With HSE06+SOC, we obtain for holes in InAlS3 in Cmc21 a Seebeck coefficient at 600 K (doping 1e+18 per cm³) of 698 μV/K, a Seebeck coefficient at 600 K (doping 1e+19 per cm³) of 500 μV/K, a Seebeck coefficient at 600 K (doping 1e+20 per cm³) of 306 μV/K and a Seebeck coefficient at 600 K (doping 1e+21 per cm³) of 132 μV/K. Calculations on (NH<sub>4</sub>)<sub>2</sub>Mn<sub>3</sub>(P<sub>2</sub>O<sub>7</sub>)<sub>2</sub>·2H<sub>2</sub>O in P2<sub>1</sub>/c, #14 with r2SCAN+U+rVV10 yield an elastic constant (C44) of 34.7 GPa, an elastic constant (C55) of 26.7 GPa, an elastic constant (C66) of 14.3 GPa, an elastic constant (C15) of 8.6 GPa, an elastic constant (C25) of 1.2 GPa and an elastic constant (C35) of 4.4 GPa. With r²SCAN, we obtain for La3O2F5 in Pnma (remark: has imaginary modes) an electronic permittivity of 3.09, a refractive index of 1.76, a birefringence of 0.049, a reflectance below the gap of 0.076, an electronic polarisability of 15.1 Å³ per formula unit and a highest polar longitudinal frequency of 549 cm-1. With HSE, we obtain for BeGeN<sub>2</sub> in Pna2<sub>1</sub>, #33 a computed least direct gap of 5.10 eV, a density of 4.99 g/cm³ and an energy above competing phases of -150 meV/atom. Experiment gives BeGeN2 (Pmc21) a band gap of 4.9 eV (powder, diffuse reflectance).